CuCr2O4 in I41/amd, (001) surface, ending in Cr2O4 over Cu, from the bulk band edges
functional: r²SCAN
surface electron affinity: 5.03 eV

La2FeAlO6 in I4/m, #87, (100) facet, film thickness 8.1 Å
functional: r²SCAN+rVV10
remark: not the ground state
net moment: 0.50 μB per atom

BaCrS2 in P4/nmm, Y substituting for Ba, 1 in 8
functional: PBEsol
remark: doubtful: it includes the strain energy of another functional's geometry
substitution energy: 1.05 eV

Ta3B4 in Immm, #71
functional: HSE06
density of states within about 0.2 eV of the Fermi level: 0.220 states/eV per atom

PbTe in P6_3/mmc, #194, -1.6% [11-20] uniaxial strain
functional: r²SCAN
remark: without LO-TO splitting
top optical phonon: 109 cm⁻¹
expt.: unstrained PbTe (rock salt, Fm-3m): highest zone-centre phonon = 18 cm⁻¹ (5 K, optical spectroscopy)

Na7Mg8CdOF23 in Pm, (100) surface
functional: r²SCAN
surface energy: 0.79 J/m²

Zn2Sn2AsP3 in C2, holes
functional: r²SCAN + spin-orbit coupling
remark: The undoped crystal's own electrons and holes change the coefficient by 10 μV/K or more up to 10¹⁸ per cm³ at 900 K, and the second set's often at heavier doping and lower temperature too. Those values hang on the gap, and on giving electrons and holes the same relaxation time. r2SCAN usually makes a gap too narrow. HSE06 gives these bands a gap of 1.37 eV
Seebeck coefficient at 900 K (doping 1e+18 per cm³): 648 μV/K
Seebeck coefficient at 900 K (doping 1e+19 per cm³): 466 μV/K
Seebeck coefficient at 900 K (doping 1e+20 per cm³): 276 μV/K
Seebeck coefficient at 900 K (doping 1e+21 per cm³): 114 μV/K

rocksalt CaTe in Fm-3m, #225
functional: r²SCAN0
volume: 32.5 Å³ per atom
expt.: volume = 31.93 Å³/atom (diffraction)

CaNiCu in Imma, #74
functional: r²SCAN
unscreened plasma energy of free electrons: 3.61 eV
least unscreened plasma energy over polarisations: 3.34 eV
lowest plasmon: 10.34 eV
plasmonic quality −ε1/ε2 at 633 nm: 0.53
sunlight absorbed by an opaque piece: 36 %
daylight through a 10 nm film: 29 %

Ba3Pt2Zn in Pnma, #62, neutral Pt vacancy, platinum-rich environment
functional: r²SCAN
defect formation energy: 2.07 eV

C6H2N2S2 in P-1, #2
functional: r²SCAN+rVV10
electron density of states mass: 4.6 m_e
effective density of conduction states at 300 K: 2.5e+20 per cm³
distance to the next conduction band: 0.30 eV
hole mass: 3.5 m_e
hole density of states mass: 4.4 m_e
effective density of valence states at 300 K: 2.3e+20 per cm³

AsP in P2_1/m, #11
functional: r²SCAN+rVV10
layer thickness between outermost nuclei: 1.44 Å
layer strain when freed: -0.4 %
layer spacing in the crystal: 4.64 Å
shortest contact between layers: 3.79 Å